Simulation summary

formula, symmetry, functional, result, observed
cubic double perovskite BiKRb2F6, -, DFT-r2SCAN, volume per atom 21.3 Å^3/atom, volume 20.56 Å³/atom (diffraction)
Sr2PtSb2, C2/m, r²SCAN+rVV10, 5d-projected electron count per Pt site in the occupied bands 9.3; band center ε_5d − EF of occupied Pt states -3.17 eV; 5s-projected electron count per Sb site in the occupied bands 1.7; band center ε_5s − EF of occupied Sb states -9.70 eV; 5p-projected electron count per Sb site in the occupied bands 4.2; band center ε_5p − EF of occupied Sb states -2.83 eV, -